Simulation summary

Rb2KAu7 in P-3m1 by DFT (r2SCAN) => volume per atom 26.3 Å³ per atom
Li4MoO5 in I4 by r²SCANh => volume per atom 8.8 Å³ per atom [measured: Li4MoO5 (P-1): volume 8.91 Å³/atom (diffraction)]